DFT results

Formula, Space group, Case, Method, Remark, Volume [Å³/atom], experimental value
Hf3TeSe8, R-3m, -, DFT (LDA), -, 25.0, -
francium lutetium selenide FrLuSe2, R-3m, +0.8% biaxial strain parallel to (10-10), PET-MAD-S 1.6 (machine-learned potential), -, 33.0, -
Y2CoSn6 intermetallic, Cmmm, -, DFT-r2SCAN, -, 24.1, -
tantalum chromium carbide TaCrC, P4/nmm, -, DFT-r2SCAN, -, 12.0, -
Ga3BN2P2, Pm, -, DFT-PBEsol, -, 14.1, -
Sb3S4, R-3m, -, r²SCAN+rVV10, -, 24.4, -
HfTiAs, I4/mmm, -, PET-OMAD-S (machine-learned potential), -, 16.9, -
MnAu8Zn5 intermetallic, I-4, -, DFT-r2SCAN, -, 17.0, -
Ca4RhPd2, R-3m, -, DFT-r2SCAN, -, 24.1, -
YNi4Cu intermetallic, F-43m, -, DFT (LDA), -, 12.5, -
Pt3Ag5 intermetallic, R-3m, -, PET-OMAD-S (machine-learned potential), -, 15.8, -
iron lithium zinc germanide Fe8Li3ZnGe4, I4/mmm, -, GAM, doubtful, 13.1, -
chromium hafnium oxide CrHf15O32, P1, -, DFT-r2SCAN, -, 11.1, -
fluorite-type strontium dichloride, Fm-3m, -, HSE06+D3, -, 28.2, volume = 28.23 Å³/atom (diffraction)
tantalum nickel germanide Ta6NiGe2, P-62m, -, DFT-PBEsol, -, 16.2, -
calcium rhodium zinc silicide Ca2Rh5ZnSi2, P4/mbm, -, DFT-r2SCAN, -, 15.7, -
AgZnGaSe3, I-42d, -, r²SCAN+rVV10, -, 23.8, -
Tl3TcF7, Cm, -, r²SCAN+rVV10, -, 18.8, -
titanium vanadium oxide Ti2VO5, Cc, -, r²SCAN+U, -, 10.7, -
Y2Pd5Cu intermetallic, Pbam, -, DFT-r2SCAN, -, 16.8, -
LaAl intermetallic, P63/mmc, -, DFT-HSE06, -, 27.1, -
Cs2PbF2Br4, C2/m, -, vdW-DF-cx, -, 32.3, -
calcium palladium gallium germanide Ca3PdGa3Ge2, P-62m, +3% biaxial strain parallel to (0001), DFT-PBEsol, -, 20.6, -
ZnScGaSe3Te, P1, -, SevenNet-l3i5 (machine-learned potential), -, 29.2, -